orthorhombic MnInNO (Pmc2₁) / r²SCAN (remark: not the ground state) / net magnetic moment μ 1.2 μB per atom
monoclinic Co₂P (Pm) / r²SCAN / net magnetic moment μ 0.0 μB per atom
monoclinic Cu₂NiO₄ (C2/c) / r2SCAN+U / net magnetic moment μ 0.0 μB per atom
tetragonal TiV₅Mn₄ (P4/mmm) / r²SCAN / net magnetic moment μ 0.1 μB per atom
rhombohedral RbNa₂UBr₆ (R3) / r2SCAN+U / net magnetic moment μ 0.3 μB per atom
Rb2Mn2US6 (C2/m) / r2SCAN+rVV10 / net magnetic moment μ 0.9 μB per atom
cubic Mn₃Si (Fm3̄m), -1.2% strain applied along the [001] axis / r²SCAN / net magnetic moment μ 0.7 μB per atom
Zn2Hf4N3 (P63/mmc) / r²SCAN / net magnetic moment μ 0.0 μB per atom
rhombohedral In₃CrO₆ (R3̄) / r2SCAN+U / net magnetic moment μ 0.0 μB per atom
orthorhombic ordered BeGe₀.₅Si₀.₅N₂ (Pmc2₁) / r²SCAN / net magnetic moment μ 0.0 μB per atom
hexagonal Gd₃Ag₃GeSi₂ (P6̄2m) / r²SCAN / net magnetic moment μ 0.0 μB per atom
cubic Ac₃BiO (Pm3̄m) / r2SCAN+rVV10 / net magnetic moment μ 0.0 μB per atom
orthorhombic MnIr₄Al₃ (Pmmm) / r²SCAN / net magnetic moment μ 0.0 μB per atom
bcc Fe, magnetic configuration: parallel / MS-B86bl / net magnetic moment μ 2.2 μB per atom; vs observed: Fe (bcc, Im-3m): saturation moment per atom 2.2 μB
rhombohedral BaCrS₂O₈ (R3̄) / WC / net magnetic moment μ 0.3 μB per atom
rhombohedral La₂SbTe (R3̄m) / r2SCAN+rVV10 / net magnetic moment μ 0.0 μB per atom
tetragonal TiVO₄ (P4̄2₁m) / HSE / net magnetic moment μ 0.2 μB per atom
cubic Eu₂GdUO₆ (Fm3̄m) / r2SCAN+U / net magnetic moment μ 2.2 μB per atom
rhombohedral Ba₂MnTiO₆ (R3̄m) / r2SCAN+U / net magnetic moment μ 0.0 μB per atom
Sr5Ca24 (I-43m) / r²SCAN / net magnetic moment μ 0.0 μB per atom
tetragonal Mn₄CoRu₃ (P4/mmm) / r²SCAN / net magnetic moment μ 1.7 μB per atom
B2SO6 (P21/c) / r2SCAN+rVV10 / net magnetic moment μ 0.0 μB per atom
tetragonal RaCr₂Bi₂ (I4/mmm), at a pressure of 1.5 GPa / r²SCAN / net magnetic moment μ 0.0 μB per atom
monoclinic Ir₂O₃F (P2₁) / r²SCAN / net magnetic moment μ 0.1 μB per atom